Computed values

[HSE06] Cd6S4SeTe (#156): computed minimum direct band gap = 0.669 eV
[r2SCAN] Li3TaSe3S (#8): computed minimum direct band gap = 2.786 eV
[HSE06] ZnMoO4 (zinc molybdenum oxide) (#13), uniaxially strained by +3% along [001], zero transverse strain: computed minimum direct band gap = 3.771 eV, strain energy E_s = 8.192 meV per atom, axial stress under uniaxial loading (tensile positive) = 7.733 GPa; vs measured: unstrained ZnMoO4 (wolframite, P2/c): band gap = 3.22 eV
[r2SCAN] Sc2AlN3 (#164), (0001) plane strained biaxially by +1.6%: computed minimum direct band gap = 2.268 eV
[HSE06+D3(BJ)] In2Ga2S3Se (Cm), +1% biaxial strain in the (100) plane: computed minimum direct band gap = 1.614 eV, strain energy E_s = 1.656 meV per atom, mean in-plane stress (negative in compression) = 1.095 GPa
[DD-r²SCANH] LaGaN2 (#152), -2.4% [0001] uniaxial strain: computed minimum direct band gap = 4.246 eV
[HSE06] LaYV2O8 (#119), under an applied pressure of 6 GPa: computed minimum direct band gap = 4.684 eV
[r2SCAN] ZnN6 (#5), uniaxially strained by +3% along [100], zero transverse strain: computed minimum direct band gap = 3.999 eV
[DD-r²SCANH] GaAl2N3 (P-3m1), +3.6% shear strain between [0001] and [1-100]: computed minimum direct band gap = 5.877 eV; vs measured: GaAl2N3 (alloy, P63mc): band gap = 4.87 eV (film, optical transmittance and reflectance)
[N12-SX] germanium-III, (001) plane strained biaxially by -1.5%: computed minimum direct band gap = 1.072 eV
[HSE06] Cd7BeS6Se2 (#156): computed minimum direct band gap = 1.704 eV
[HSE06] InAl2NAs2 (Imm2), -0.75% biaxial strain in the (100) plane: computed minimum direct band gap = 0.928 eV, strain energy E_s = 1.340 meV per atom, mean in-plane stress (negative in compression) = -1.464 GPa
[LDA] NaSrGeNbO6 (#216), at the lattice parameters of NaSrSnNbO6: computed minimum direct band gap = 2.276 eV
[HSE06] AgSnInSe3 (#63), (010) slab, slab thickness = 13.4 Å: computed minimum direct band gap = 1.755 eV
[r²SCAN+D3(BJ)] C2H8ClNOSn (#2): computed minimum direct band gap = 4.018 eV
[PBE0@PBE] kyanite (Al2SiO5) (#2), uniaxially strained by -2.4% along [100], zero transverse strain: computed minimum direct band gap = 8.851 eV; vs measured: unstrained Al2SiO5 (kyanite, P-1): band gap = 9.4 eV (300 K, normal-incidence specular reflectance)
[r²SCAN0] AuIn3Sb2Te2 (#115): computed minimum direct band gap = 0.818 eV
[LDA] YAgSeTe (#166): computed minimum direct band gap = 1.597 eV
[HSE06] SnO (tin(II) oxide) (#31): computed minimum direct band gap = 2.777 eV; vs measured: SnO (P4/nmm): smallest direct gap = 2.5 eV
[HSE06] CsAgMgTe2 (#119), +3% [100] uniaxial strain: computed minimum direct band gap = 2.373 eV
[DD-r²SCANH] CdGeN2 (cadmium germanium nitride) (#122), (001) plane strained biaxially by +1.6%: computed minimum direct band gap = 2.040 eV
[HSE06+D3(BJ)] m-gallium monotelluride, +1.5% [010] uniaxial strain: computed minimum direct band gap = 1.544 eV; vs measured: unstrained GaTe (C2/m): band gap = 1.64 eV (single crystal, 295 K, optical absorption)
[r2SCAN] Au2InAsSe4 (#82), at the lattice parameters of Au2GaAsSe4: computed minimum direct band gap = 0.775 eV
[B1WC] SnSbSe (#52), at the lattice parameters of SnAsSe: computed minimum direct band gap = 1.810 eV
[PBEsol] Rb2KTlI4 (#10): computed minimum direct band gap = 3.360 eV
[M06-HF] AgAlSiS4 (#82), (001) plane strained biaxially by -0.5%: computed minimum direct band gap = 9.193 eV
[r2SCAN] ordered Sc0.75Ga0.25N (#139): computed minimum direct band gap = 0.958 eV
[optPBE-vdW] SnO2 (tin(IV) oxide) (#62), at the lattice parameters of TiO2: computed minimum direct band gap = 2.048 eV; vs measured: unstrained SnO2 (rutile, P42/mnm): band gap = 3.8 eV (powder, UV-vis-NIR diffuse reflectance)
[HSE06+D3(BJ)] ZnSn2O3 (#99): computed minimum direct band gap = 2.221 eV
[RS-DDH] BiAlO3 (#11): computed minimum direct band gap = 4.510 eV
[HLE17] SiGe4 (R-3m), at 3 GPa: computed minimum direct band gap = 0.485 eV; vs measured: Si0.2Ge0.8 (hexagonal (lonsdaleite, 2H) random alloy, P63/mmc): band gap = 0.57 eV (nanostructure, 4 K, photoluminescence)
[HSE06] In4Al3P4As3 (#160), under an applied pressure of 0.5 GPa: computed minimum direct band gap = 1.599 eV